We ran r²SCAN+rVV10 on Ba5La3Sb6 (Pc) and found that its net moment is 0.0 μB/atom. When RbBa₂CrBr₈ (rubidium barium chromium bromide) (P2/m, #10) is calculated with r²SCAN+U+rVV10, the net moment is 0.0 μB/atom. We ran r2SCAN on ordered CdSe₁.₅S₀.₅ (P2₁, #4) and found that its net moment is 0.0 μB/atom. When InZnVF₆ (indium zinc vanadium fluoride) (P312, #149) (spins alternating (10-11) planes) is calculated with PBEsol, the net moment is 0.0 μB/atom. We ran r2SCAN on PdPtGe2 (P21/m) and found that its net moment is 0.0 μB/atom. We ran r²SCAN+rVV10 on Fe₂AsI (R3m, #160) (at 4.5 GPa) and found that its net moment is 1.2 μB/atom. When Cu2Sb-type manganese aluminum germanide (+0.5% uniaxial strain along [100]) is calculated with PBEsol, the net moment is 0.6 μB/atom. When MnAlGe (P4/nmm) is measured, the net moment is 0.567 μB/atom (extrapolated to 0 K, by magnetisation measurements, on a single crystal). When Ca5Y (P4/mmm) is calculated with r2SCAN, the net moment is 0.0 μB/atom. When HoSCl (Pmmn) (at 2 GPa) is calculated with LDA (VWN), the net moment is 1.3 μB/atom. We ran r²SCAN+rVV10 on Ta₇BiP (tantalum bismuth phosphide) (Pmmm, #47) and found that its net moment is 0.0 μB/atom. When MnLi5 (Cmmm) (on the lattice of MnPt5) is calculated with r2SCAN, the net moment is 0.7 μB/atom. When chalcopyrite magnesium silicon arsenide is calculated with HSE06+D3, the net moment is 0.0 μB/atom. We ran r2SCAN on ordered Ba₀.₇₅Sr₀.₂₅ThO₃ (R3c, #161) and found that its net moment is 0.0 μB/atom. When Zr2SbP (P63/mmc) is calculated with r2SCAN, the net moment is 0.0 μB/atom. When CoRh3O8 (R-3m) is calculated with rVV10, the net moment is 0.1 μB/atom. When SrSiN₂ (P2₁/c, #14) is calculated with r2SCAN, the net moment is 0.0 μB/atom.